First-principles data

| crystal | space group | case | theory | remark | result | observed |
|---|---|---|---|---|---|---|
| V4Ru5Ge | P4/mmm | - | r2SCAN | - | mean imaginary dielectric constant ε₂ due to interband transitions at wavelengths of 800 to 2500 nm 42 | - |
| PtRuO4 | I41md | - | r2SCAN | - | effective mass of electrons in the (001) plane 0.81 m_e; me* along c 1.4 m_e | - |
| SrCdO₂ | Pnma | - | r2SCAN+D3(BJ)-ATM | - | cell volume per atom 15.0 Å^3/atom | - |
| Cr₂GeC MAX phase | - | - | r2SCAN+D4 | - | Cr spin moment 1.98 Bohr magnetons | - |
| NbVW | Imma | - | r2SCAN | metallic, and in good metals electrons carry most of the heat | electronic thermal conductivity from the Wiedemann–Franz law at 300 K 48 W/(m·K); bulk-to-shear modulus ratio 2.54; P-wave velocity VP 5.59 km/s; sound velocity vT (shear mode) 2.84 km/s; average speed of sound 3.18 km/s; Debye temperature TD 374 K; minimum lattice thermal conductivity κ_min 0.98 W/(m·K) | - |
| RbNi₂F₆ | Fd3̄m | - | r2SCAN+U | metallic, and in good metals electrons carry most of the heat | bulk-to-shear modulus ratio 2.04; P-wave velocity VP 5.08 km/s; sound velocity vT (shear mode) 2.77 km/s; average speed of sound 3.09 km/s; Debye temperature TD 380 K; minimum lattice thermal conductivity κ_min 1.0 W/(m·K) | - |
| CuRuAl₂ | P4/mmm | SL with (m, n) = (3, 3) | MN15-L | - | electronic density of states near the Fermi level (within about 0.4 eV) 0.384 states/eV per atom | - |
| SrZn₂Al₅ | Immm | - | r2SCAN | - | strontium electric field gradient (Vzz) 1.48 ×10²¹ V/m²; asymmetry parameter of the electric field gradient at Sr 1; Sr quadrupolar coupling constant CQ (absolute value) 10.9 MHz; maximum strontium nuclear quadrupole resonance (NQR) frequency 1.66 MHz; zinc electric field gradient (Vzz) 1.33 ×10²¹ V/m²; asymmetry parameter of the electric field gradient at Zn 0.63 | - |
| Zn₂MoO₄(TeO₃) | P2₁ | - | r2SCAN | - | compression modulus 51 GPa | - |
| Na₄Zn₃Se₅ | Pnma | - | r2SCAN | - | formation energy from the elements -1.08 eV/atom | - |
| Ca₃Ga₄ | Immm | - | r2SCAN | - | imaginary part of the dielectric constant due to interband transitions at 0.5 eV 17; imaginary part of the dielectric constant due to interband transitions at 0.75 eV 19; imaginary part of the dielectric constant due to interband transitions at 1 eV 18; imaginary part of the dielectric constant due to interband transitions at 1.25 eV 17; imaginary part of the dielectric constant due to interband transitions at 1.5 eV 20; imaginary part of the dielectric constant due to interband transitions at 2 eV 20 | - |
| CeFe₃B₂ | Cmmm | - | r2SCAN | - | imaginary part of the dielectric constant due to interband transitions at 3 eV 14; imaginary part of the dielectric constant due to interband transitions at 5 eV 9.1 | - |
| BaLa₂Cr₂TiO₉ | Cmmm | - | r2SCAN+U | - | mean net atomic charge of Ba from Bader analysis 1.56 e; mean net atomic charge of La from Bader analysis 2.17 e; mean net atomic charge of Cr from Bader analysis 1.87 e; mean net atomic charge of Ti from Bader analysis 2.36 e; mean net atomic charge of O from Bader analysis -1.33 e | - |
| HfIn₂ | Cmmm | - | r2SCAN | - | DOS at EF with SOC 0.33 per eV per atom | - |
| Sc₃Ga₅O₁₂ | Ia3̄d | Si on the Ga site, Wyckoff position 24d at (0.38, 0, 0.25), chemical potential limit that minimizes the defect formation energy | r2SCAN with HSE06 band edges | further charges may be stable | midgap formation energy -1.33 eV | - |
| LaTaO4 | Cmc21 | - | GW (G₀W₀@r2SCAN) | - | computed lowest direct bandgap 5.65 eV; Z_VBM 0.76; Z(CBM) 0.81; computed electronic band gap Eg with SOC included 5.41 eV; computed direct gap Eg,dir with spin-orbit coupling included 5.60 eV | - |
| BiSbF₈ | P2₁/m | - | r2SCAN+rVV10 and r2SCAN | - | phonon frequency ω of the mode with the highest Raman intensity 632 cm-1; area percentage of the strongest Raman peak 30; scattering efficiency of the strongest Raman line 94 ×10⁻⁹ per cm per sr; spectrally integrated Raman efficiency (all bands) 310 ×10⁻⁹ per cm per sr; average high-frequency dielectric constant ε∞ 2.50 | - |
| 3C-AlN | - | under +2.4% shear between [001] and [110] | PBEsol | - | lowest ω_opt(Γ) (< 0 if imaginary) 640.4 cm-1 | - |
| chalcopyrite CdSiAs₂ | - | C on the As site, at the chemical potential limit most favorable to the defect | r2SCAN with HSE06 band edges | - | charge-state 0 formation energy (EF at the VB maximum) 2.79 eV; charge-state -1 formation energy (EF at the VB maximum) 2.81 eV | - |
| YCr₆Ge₆ | P6/mmm | - | r2SCAN | - | computed electronic band gap 0.00 eV | band gap = 0 eV (a metal, no gap) |
| Al₂SeSCl₂ | Cm | - | r2SCAN+rVV10 | - | NN Al–Cl separation 2.10 angstrom; NN Al–S separation 2.30 angstrom; NN Al–Se separation 2.40 angstrom | - |
| WNi6Pd | P4/mmm | - | r2SCAN | - | cell volume per atom 11.6 Å^3/atom | - |
| ZnGa₂SiSb₄ | I4̄2m | carriers: both | a model fitted to full electron-phonon transport (PBEsol, on bands fitted to HSE06's, with spin-orbit coupling) | not converged | maximum n-type power factor (direction-averaged, from a model fitted to full matrix elements) 63 μW/(cm K²) | - |
| CaNiPdSi₂ | I4̄m2 | - | r2SCAN | - | mean net atomic charge of Ca from Bader analysis 1.40 e; mean net atomic charge of Ni from Bader analysis -0.36 e; mean net atomic charge of Pd from Bader analysis -1.02 e; mean net atomic charge of Si from Bader analysis -0.01 e | - |